Simulation summary

FeInF6 (P-31c, #163), at 300 K by r2SCAN+U => lattice thermal conductivity (a) 3.6 W/(m K), lattice thermal conductivity (b) 3.6 W/(m K), lattice thermal conductivity (c) 6.7 W/(m K)
PdSiF6 (R-3, #148), at 600 K by DFT (r2SCAN) => lattice thermal conductivity (a) 3.5 W/(m K), lattice thermal conductivity (b) 3.5 W/(m K), lattice thermal conductivity (c) 4.3 W/(m K)
MgRuIrO6 (P-31c, #163), at 600 K by DFT (r2SCAN) (remark: metallic, and in good metals electrons carry most of the heat; the lattice part leaves out scattering by electrons, so may be too high) => lattice thermal conductivity (a) 8.3 W/(m K), lattice thermal conductivity (b) 8.3 W/(m K), lattice thermal conductivity (c) 8.4 W/(m K)
Na2Mg2P3O9N (P2_13, #198), at 300 K by DFT (r2SCAN) => lattice thermal conductivity 2.2 W/(m K), isotopically pure lattice thermal conductivity 2.2 W/(m K), lattice thermal conductivity in 100 nm grains 1.7 W/(m K), lattice thermal diffusivity 0.95 mm²/s, isochoric heat capacity 2.36 MJ/(m³ K), heat capacity weighted anharmonic linewidth percent of frequency 2.7
Ba4Te3Se (Cmmm), at 300 K by r2SCAN+rVV10 => lattice thermal conductivity 4.8 W/(m K), isotopically pure lattice thermal conductivity 4.9 W/(m K), lattice thermal conductivity in 100 nm grains 3.3 W/(m K), lattice thermal diffusivity 4.8 mm²/s, isochoric heat capacity 0.99 MJ/(m³ K), heat capacity weighted anharmonic linewidth percent of frequency 1.1
Sr2Mn3Sb2O2 (I4/mmm), at 300 K by DFT (r2SCAN) (remark: metallic, and in good metals electrons carry most of the heat; the lattice part leaves out scattering by electrons, so may be too high) => lattice thermal conductivity 3.1 W/(m K), isotopically pure lattice thermal conductivity 3.1 W/(m K), lattice thermal conductivity in 100 nm grains 2.3 W/(m K), lattice thermal diffusivity 1.6 mm²/s, isochoric heat capacity 1.94 MJ/(m³ K), heat capacity weighted anharmonic linewidth percent of frequency 2.8
La2MgGeO6 (R-3), at 300 K by DFT (r2SCAN) => lattice thermal conductivity (a) 2.6 W/(m K), lattice thermal conductivity (b) 2.6 W/(m K), lattice thermal conductivity (c) 3.6 W/(m K)
Ge4Se3S (P-1), at 300 K by r2SCAN+rVV10 => lattice thermal conductivity 4.0 W/(m K), isotopically pure lattice thermal conductivity 4.1 W/(m K), lattice thermal conductivity in 100 nm grains 2.8 W/(m K), lattice thermal diffusivity 2.3 mm²/s, isochoric heat capacity 1.71 MJ/(m³ K), heat capacity weighted anharmonic linewidth percent of frequency 0.95
3R-WSe2 (R3m, #160), at 300 K by r2SCAN+rVV10 => lattice thermal conductivity (a) 56 W/(m K), lattice thermal conductivity (b) 56 W/(m K), lattice thermal conductivity (c) 2.0 W/(m K); vs experiment: WSe2 (P63/mmc): thermal conductivity = 40 W/(m K) (in the basal plane, 295 K, time-domain thermoreflectance); WSe2 (phase not stated): thermal conductivity = 0.05 W/(m K) (along c, record low value, not typical of bulk crystal)
ScInO3 (P6_3/mmc, #194), at 600 K by DFT (r2SCAN) => lattice thermal conductivity 6.2 W/(m K), isotopically pure lattice thermal conductivity 6.2 W/(m K), lattice thermal conductivity in 100 nm grains 4.9 W/(m K), lattice thermal diffusivity 2.1 mm²/s, isochoric heat capacity 3.02 MJ/(m³ K), heat capacity weighted anharmonic linewidth percent of frequency 4.7
Sc2Se3 (R-3, #148), at 300 K by DFT (r2SCAN) => lattice thermal conductivity (a) 4.8 W/(m K), lattice thermal conductivity (b) 4.8 W/(m K), lattice thermal conductivity (c) 3.4 W/(m K)
MgGaCrS4 (Imma, #74), at 600 K by DFT (r2SCAN) => lattice thermal conductivity 3.4 W/(m K), isotopically pure lattice thermal conductivity 3.4 W/(m K), lattice thermal conductivity in 100 nm grains 2.3 W/(m K), lattice thermal diffusivity 1.6 mm²/s, isochoric heat capacity 2.09 MJ/(m³ K), heat capacity weighted anharmonic linewidth percent of frequency 3.5
ZrSe3 (P2_1/m, #11), at 300 K by r2SCAN+rVV10 => lattice thermal conductivity 4.4 W/(m K), isotopically pure lattice thermal conductivity 4.4 W/(m K), lattice thermal conductivity in 100 nm grains 2.9 W/(m K), lattice thermal diffusivity 2.7 mm²/s, isochoric heat capacity 1.63 MJ/(m³ K), heat capacity weighted anharmonic linewidth percent of frequency 2.2; vs experiment: thermal conductivity = 5.4 W/(m K) (polycrystal, 82% dense, 300 K, PPMS)
AgInGeSe4 (I-4), at 300 K by r2SCAN+rVV10 => lattice thermal conductivity 1.6 W/(m K), isotopically pure lattice thermal conductivity 1.6 W/(m K), lattice thermal conductivity in 100 nm grains 1.0 W/(m K), lattice thermal diffusivity 1.1 mm²/s, isochoric heat capacity 1.44 MJ/(m³ K), heat capacity weighted anharmonic linewidth percent of frequency 2.3
Bi4Si3O12 (I-43d), at 300 K by DFT (r2SCAN) => lattice thermal conductivity 2.5 W/(m K), isotopically pure lattice thermal conductivity 2.6 W/(m K), lattice thermal conductivity in 100 nm grains 1.6 W/(m K), lattice thermal diffusivity 1.2 mm²/s, isochoric heat capacity 2.09 MJ/(m³ K), heat capacity weighted anharmonic linewidth percent of frequency 2.4; vs experiment: thermal conductivity = 2.82 W/(m K) (ceramic, sintered tape)
Gd4B4O11F2 (C2/c), at 300 K by DFT (r2SCAN) => lattice thermal conductivity 1.8 W/(m K), isotopically pure lattice thermal conductivity 1.8 W/(m K), lattice thermal conductivity in 100 nm grains 1.5 W/(m K), lattice thermal diffusivity 0.68 mm²/s, isochoric heat capacity 2.65 MJ/(m³ K), heat capacity weighted anharmonic linewidth percent of frequency 2.9
LaYS3 (P2_1/m, #11), at 600 K by DFT (r2SCAN) => lattice thermal conductivity 1.0 W/(m K), isotopically pure lattice thermal conductivity 1.0 W/(m K), lattice thermal conductivity in 100 nm grains 0.92 W/(m K), lattice thermal diffusivity 0.60 mm²/s, isochoric heat capacity 1.70 MJ/(m³ K), heat capacity weighted anharmonic linewidth percent of frequency 5.0
1T-ZrS2 (P-3m1), at 300 K by r2SCAN+rVV10 => lattice thermal conductivity (a) 17 W/(m K), lattice thermal conductivity (b) 17 W/(m K), lattice thermal conductivity (c) 3.4 W/(m K); vs experiment: thermal conductivity = 2.22 W/(m K)
CuAl3P2Se2 (P-4m2, #115), at 300 K by DFT (r2SCAN) => lattice thermal conductivity (a) 12 W/(m K), lattice thermal conductivity (b) 12 W/(m K), lattice thermal conductivity (c) 4.8 W/(m K)
CsLi2BS3 (Pnma, #62), at 300 K by DFT (r2SCAN) => lattice thermal conductivity (a) 0.55 W/(m K), lattice thermal conductivity (b) 0.66 W/(m K), lattice thermal conductivity (c) 0.59 W/(m K)
alpha-NbO(PO4), at 300 K by DFT (r2SCAN) => lattice thermal conductivity 9.8 W/(m K), isotopically pure lattice thermal conductivity 9.8 W/(m K), lattice thermal conductivity in 100 nm grains 6.8 W/(m K), lattice thermal diffusivity 4.3 mm²/s, isochoric heat capacity 2.25 MJ/(m³ K), heat capacity weighted anharmonic linewidth percent of frequency 1.4
AgGaAl4S8 (P-42m, #111), at 600 K by DFT (r2SCAN) => lattice thermal conductivity 1.7 W/(m K), isotopically pure lattice thermal conductivity 1.7 W/(m K), lattice thermal conductivity in 100 nm grains 1.5 W/(m K), lattice thermal diffusivity 0.92 mm²/s, isochoric heat capacity 1.83 MJ/(m³ K), heat capacity weighted anharmonic linewidth percent of frequency 3.9
RbGd2CuSe4 (Cmcm), at 600 K by r2SCAN+rVV10 => lattice thermal conductivity (a) 1.6 W/(m K), lattice thermal conductivity (b) 0.87 W/(m K), lattice thermal conductivity (c) 0.93 W/(m K)
ZnInGaO4 (R3m, #160), at 600 K by DFT (r2SCAN) => lattice thermal conductivity (a) 11 W/(m K), lattice thermal conductivity (b) 11 W/(m K), lattice thermal conductivity (c) 7.4 W/(m K)
Ca2CuO3 (Immm, #71), at 600 K by DFT (r2SCAN) => lattice thermal conductivity (a) 4.2 W/(m K), lattice thermal conductivity (b) 5.6 W/(m K), lattice thermal conductivity (c) 4.7 W/(m K)
Al2BiSb (I-42d, #122), at 300 K by r2SCAN+rVV10 => lattice thermal conductivity 18 W/(m K), isotopically pure lattice thermal conductivity 18 W/(m K), lattice thermal conductivity in 100 nm grains 6.2 W/(m K), lattice thermal diffusivity 15 mm²/s, isochoric heat capacity 1.25 MJ/(m³ K), heat capacity weighted anharmonic linewidth percent of frequency 0.27
tetragonal CaWO4, at 300 K by DFT (r2SCAN) => lattice thermal conductivity (a) 2.9 W/(m K), lattice thermal conductivity (b) 2.9 W/(m K), lattice thermal conductivity (c) 2.7 W/(m K); vs experiment: thermal conductivity = 4.6 W/(m K) (single crystal)
stannite Cu2CdSiTe4, at 300 K by r2SCAN+rVV10 => lattice thermal conductivity 5.0 W/(m K), isotopically pure lattice thermal conductivity 5.1 W/(m K), lattice thermal conductivity in 100 nm grains 2.4 W/(m K), lattice thermal diffusivity 3.5 mm²/s, isochoric heat capacity 1.43 MJ/(m³ K), heat capacity weighted anharmonic linewidth percent of frequency 1.6
Ir2S3 (R-3c, #167), at 600 K by DFT (r2SCAN) => lattice thermal conductivity (a) 14 W/(m K), lattice thermal conductivity (b) 14 W/(m K), lattice thermal conductivity (c) 15 W/(m K)
Dy3GaS6 (Cmc21), at 600 K by DFT (r2SCAN) => lattice thermal conductivity 1.7 W/(m K), isotopically pure lattice thermal conductivity 1.7 W/(m K), lattice thermal conductivity in 100 nm grains 1.3 W/(m K), lattice thermal diffusivity 0.96 mm²/s, isochoric heat capacity 1.78 MJ/(m³ K), heat capacity weighted anharmonic linewidth percent of frequency 3.5
SrCrAsO6 (P312, #149), at 600 K by r2SCAN+U => lattice thermal conductivity 2.6 W/(m K), isotopically pure lattice thermal conductivity 2.6 W/(m K), lattice thermal conductivity in 100 nm grains 2.3 W/(m K), lattice thermal diffusivity 0.87 mm²/s, isochoric heat capacity 3.01 MJ/(m³ K), heat capacity weighted anharmonic linewidth percent of frequency 6.5
K2Mg(SeO3)2 (R-3m, #166), at 300 K by DFT (r2SCAN) => lattice thermal conductivity (a) 2.6 W/(m K), lattice thermal conductivity (b) 2.6 W/(m K), lattice thermal conductivity (c) 1.2 W/(m K)